DFT (r2SCAN) predicts that ScZr$_5$Ru$_4$ (P4/mmm, #123) has an average volume per atom of 19 Å3/atom.
r2SCAN shifted to the HSE06 gap gives Ag2PbO2 (C2/c) a RI at 589 nm (almost normal to the bc plane) of 2.65, a 589 nm refractive index for polarization 10° off the c-axis of 2.72 and a refractive index along the b axis at 589 nm of 2.74.
hybrid DFT (HSE06) gives Mg$_2$Sc$_2$MoWO$_8$ (C2/m, #12) (under 5 GPa) (remark: not the ground state) a length of lattice vector a of 10.49 Å, a b-axis length of 6.266 Å, a lattice parameter c of 5.754 Å, a density of 5.720 g/cm³, an average nearest-neighbour interatomic distance of 1.989 Å and a minimum first-shell distance around Mg of 1.937 Å.
rev-vdW-DF2 predicts that KFeO$_3$ (Pm-3m, #221) (using the KOsO$_3$ cell parameters) has a magnetic moment of 0.9 μB per atom.
HSE06+SOC predicts that hole transport in ZrGeTe (P4/nmm, #129) has a thermopower S with 1e+21 carriers/cm³ at room temperature of -6 uV/K.
PBEsol+DMFT predicts that Sc$_2$MnCdC (P4/mmm, #123) has a highest long-lived on-site d-electron moment in the paramagnetic (PM) phase of 2.172 μB and a largest instantaneous d-electron local moment of 2.792 μB.
r2SCAN+rVV10 gives RbCuPaTe$_4$ (P2$_1$/m, #11) a D(E$_F$) with spin-orbit interaction of 0.25 per eV per atom.
RS-DDH gives Cs2InH4F (P4/mmm) a computed band gap of 3.2 eV.
r2SCAN+rVV10 predicts that CaAc2InN (P4/mmm) has an imaginary part of the interband dielectric function at 0.5 eV of 33, an imaginary part of the interband dielectric function at 0.75 eV of 22, an imaginary part of the interband dielectric function at 1 eV of 17, an imaginary part of the interband dielectric function at 1.25 eV of 17, an imaginary part of the interband dielectric function at 1.5 eV of 17 and an imaginary part of the interband dielectric function at 2 eV of 16.
r2SCAN+rVV10 with HSE06 band edges gives cubic CdTe(110) on a cubic CaTe(100) substrate a VBO (CdTe − CaTe) of 0.0513 eV and a CBO (CdTe − CaTe) of -0.682 eV.
r2SCAN+D3(BJ) gives monoclinic SSb₂SeTe (P2₁/m) a softest optical mode frequency at q = 0 (negative if unstable) of 27.39 cm⁻¹.
PBEsol against the same mixture relaxed again predicts that RhCu$_2$Ga$_7$ (P4/mnc, #128) (compare: mixture) has a ΔE vs. competing-phase mixture (PBEsol) of 11 meV atom⁻¹.
r2SCAN with HSE06 band edges predicts that Al on Mg's site in Na6MgS4 (P63mc) (in the growth that favours it most) has a defect formation energy at the valence band maximum (q = +1) of -2.55 eV and a defect formation energy at the valence band maximum (q = 0) of 0.94 eV.
r2SCAN+U predicts that MnTe2O5 (Pbcn) has a vibrational contribution to the free energy at 50 K of 58 meV atom⁻¹, a vibrational contribution to the free energy at 100 K of 55 meV atom⁻¹, a vibrational contribution to the free energy at 200 K of 42 meV atom⁻¹, a vibrational contribution to the free energy at 298 K of 21 meV atom⁻¹, a vibrational contribution to the free energy at 600 K of -83 meV atom⁻¹ and a vibrational contribution to the free energy at 1000 K of -275 meV atom⁻¹.
DFT (r2SCAN) predicts that Zr$_2$TiPt$_4$Si$_4$ (Immm, #71) (ε_[010] = -1.2%, uniaxial) has a length of lattice vector a of 4.044 Å, a b-axis length of 6.692 Å, a lattice parameter c of 12.97 Å, a density of 10.63 g/cm³, an average nearest-neighbour interatomic distance of 2.501 Å and a minimum first-shell distance around Si of 2.357 Å.
r2SCAN+rVV10 predicts that amorphous Ga13In8Se79 (remark: a learned potential made the glass) has a constant-volume specific heat (harmonic approximation, 100 K) of 0.221 J/g·K, a constant-volume specific heat (harmonic approximation, 150 K) of 0.261 J/g·K, a constant-volume specific heat (harmonic approximation, 200 K) of 0.280 J/g·K, a constant-volume specific heat (harmonic approximation, 250 K) of 0.289 J/g·K, a constant-volume specific heat (harmonic approximation, 300 K) of 0.295 J/g·K and a constant-volume specific heat (harmonic approximation, 400 K) of 0.301 J/g·K.
DFT (r2SCAN) predicts that PuWC$_2$ (Pnma, #62) has an electric field gradient V$_{zz}$ at W of 17.9 ×10²¹ V/m² and a (V$_{xx}$ − V$_{yy}$)/V$_{zz}$ at the W site of 0.70.
r2SCAN+rVV10 gives Sn$_2$Bi (Fmmm, #69) a mean Bader effective charge Q$_B$ of Sn of 0.07 e and a mean Bader effective charge Q$_B$ of Bi of -0.14 e.
MS-B86bl predicts that Y$_3$IrCuNiAl$_3$ (P-62m, #189) (remark: doubtful: it includes the strain energy of another functional's geometry) has a formation energy of -0.6 eV per atom.
DFT (PBEsol) gives a Ge_{P} center in CaO₈P₂Ti (C2/m) (1 in 6) a total magnetization of the cell of 1 μB and a largest on-site spin moment of 0.424 μB.
As measured, MgZn2O3 (alloy, P63mc) has a band gap of 3.99 eV (film, optical transmission). hybrid DFT (HSE06) predicts that MgZn2O3 (Cmc21) has a computed minimum vertical gap between the valence and conduction bands of 3.41 eV, a density of 4.73 g/cm³ and a formation energy with respect to competing phases of 25 meV atom⁻¹.
r2SCAN+rVV10 with HSE06 band edges gives a N-on-O substitution in PdSeO$_3$ (P2$_1$/m, #11) (2e (0.29, 0.25, 0.94), μ$_i$ from equilibrium with the host's decomposition phases) a formation energy ΔE$_f$ with the Fermi level at the center of the bandgap of 2.87 eV.
r2SCAN+rVV10 gives the AgGaTeS(010) surface (Cc, #9) a surface energy per unit area of 0.4 J/m2.
r2SCAN+rVV10 predicts that monoclinic AgAs₂CuRb₄ (C2/m) has a Cu–As nearest-neighbor distance of 2.33 Å, an Ag–As nearest-neighbor distance of 2.53 Å and a Rb–As nearest-neighbor distance of 3.53 Å.
DFT (r2SCAN) gives Pt$_2$CuIn (P4/mmm, #123) a G-modulus of 68.3 GPa, a Young modulus of 183 GPa, a Poisson ratio of 0.34, a density of 15.3 g/cm³, a bulk modulus (K) of 190 GPa and a universal anisotropy index (5G_V/G$_R$ + K$_V$/K$_R$ − 6) of 0.46.
hybrid DFT (HSE06) gives Sc2CrCo3 (R-3m) (remark: without LO-TO splitting) a maximum zone-center phonon frequency (no LO-TO splitting) of 332 cm⁻¹.
r2SCAN+rVV10 with HSE06 band edges predicts that cubic SiGe(110) on a cubic LaAlO$_3$(110) substrate has a VBO (SiGe − LaAlO$_3$) of 4.80 eV and a CBO (SiGe − LaAlO$_3$) of 0.942 eV.
MACE-MPA-0 (machine-learned potential) gives Hf$_5$C$_4$O (Immm, #71) a G$_H$ of 174.0 GPa, an E$_{Hill}$ of 426.9 GPa, a ν$_H$ of 0.227, a polycrystalline P-wave velocity of 6.198 km/s, a polycrystalline transverse sound velocity of 3.685 km/s and a Θ$_D$ (elastic) of 524.9 K.
DFT (r2SCAN) predicts that TlSc(CO3)2 (C2/c) has an electric field gradient V$_{zz}$ at C of 2.83 ×10²¹ V/m² and a (V$_{xx}$ − V$_{yy}$)/V$_{zz}$ at the C site of 0.09.
hybrid DFT (HSE06) gives a F-on-O substitution in Nb$_{28.57}$O$_{71.43}$ glass (site-averaged) (remark: this method missed its lab check; a learned potential made the glass) a vertical charge transition level above the VBM, charge 0 to +1 of 2.95 eV and an unrelaxed charge transition level, energy below E$_{CBM}$, 0 → +1 in the 0 geometry of 1.38 eV.
SevenNet-0 (machine-learned potential) predicts that AgNi$_2$In (P6$_3$/mmc, #194) has a softest optical mode frequency at q = 0 (negative if unstable) of 33.10 cm⁻¹.
hybrid DFT (HSE06) predicts that the SrAl$_4$O$_7$(100) surface (Pmn2$_1$, #31) (outermost layer half a layer of SrO, subsurface Al, from the bulk band edges) has a surface ionisation energy of 7.3 eV.